Simulation summary

## trigonal Al6Pt2CoRu in P3m1, trigonal
DFT-PBEsol results
C33: 288.9 GPa
C44: 68.37 GPa
Poisson's ratio ν_H in the Hill approximation: 0.309
speed of sound (longitudinal, polycrystalline): 5.675 km/s
isotropic aggregate V_S: 2.985 km/s
elastic Debye temperature θ_D: 402.2 K

## tetragonal OsYGe3 in I4mm, tetragonal
rev-vdW-DF2 results
C33: 156.4 GPa
C44: 29.04 GPa
Poisson's ratio ν_H in the Hill approximation: 0.336
speed of sound (longitudinal, polycrystalline): 4.281 km/s
isotropic aggregate V_S: 2.128 km/s
elastic Debye temperature θ_D: 262.9 K

## D03-ordered triiron aluminide
MS2 results
C33: 258 GPa
C44: 178 GPa
C66: 178 GPa
observed: C44 124.8 GPa (DO3)

## tetragonal Bi2CdCaK2 in P-4m2, tetragonal
DFT-PBEsol results
C33: 32.73 GPa
C44: 8.82 GPa
Poisson's ratio ν_H in the Hill approximation: 0.259
speed of sound (longitudinal, polycrystalline): 2.694 km/s
isotropic aggregate V_S: 1.537 km/s
elastic Debye temperature θ_D: 155.0 K

## fluorite urania
vdW-DF-cx results
C33: 392 GPa
C44: 78.1 GPa
C66: 78.1 GPa
observed: C44 64.1 GPa (fluorite, single crystal)

## hcp titanium
vdW-DF-cx results
C33: 197 GPa
C44: 42.5 GPa
C66: 49.1 GPa
observed: C33 181 GPa (hcp), C44 46.7 GPa (hcp, single crystal, 298 K), C66 35.2 GPa (single crystal)

## rhombohedral TaLaSr2O6 in R-3, rhombohedral
DFT-PBEsol results
C33: 183.9 GPa
C44: 39.96 GPa
Poisson's ratio ν_H in the Hill approximation: 0.330
speed of sound (longitudinal, polycrystalline): 5.425 km/s
isotropic aggregate V_S: 2.730 km/s
elastic Debye temperature θ_D: 369.6 K

## rhombohedral HfAl2MgO6 in R3, rhombohedral
DFT-PBEsol results
C33: 272.5 GPa
C44: 99.01 GPa
Poisson's ratio ν_H in the Hill approximation: 0.268
speed of sound (longitudinal, polycrystalline): 7.327 km/s
isotropic aggregate V_S: 4.124 km/s
elastic Debye temperature θ_D: 640.0 K

## α-tungsten carbide
DFT-HSE06 results
C33: 1070 GPa
C44: 342.2 GPa
Poisson's ratio ν_H in the Hill approximation: 0.198
speed of sound (longitudinal, polycrystalline): 7.363 km/s
isotropic aggregate V_S: 4.520 km/s
elastic Debye temperature θ_D: 682.9 K
observed: C33 972 GPa (single crystal), C44 328 GPa (single crystal), Poisson's ratio 0.22 (298 K), longitudinal speed of sound 7.18 km/s (ceramic, 98.5% dense, sound velocity measurement), transverse speed of sound 4.18 km/s (ultrasonic), Debye temperature 453 K

## beta-palladium hydride
DFT (LDA) results
C33: 260 GPa
C44: 65.2 GPa
C66: 65.2 GPa

## V3Mo4 in I4/mmm
DFT-PBEsol results
C33: 433.7 GPa
C44: 63.48 GPa
Poisson's ratio ν_H in the Hill approximation: 0.340
speed of sound (longitudinal, polycrystalline): 6.403 km/s
isotropic aggregate V_S: 3.153 km/s
elastic Debye temperature θ_D: 435.3 K

## tetragonal ordered Rb2Te0.5Se0.5 in P4/mmm, tetragonal
DFT-PBEsol results
C33: 24.19 GPa
C44: 5.66 GPa
Poisson's ratio ν_H in the Hill approximation: 0.304
speed of sound (longitudinal, polycrystalline): 2.599 km/s
isotropic aggregate V_S: 1.379 km/s
elastic Debye temperature θ_D: 128.1 K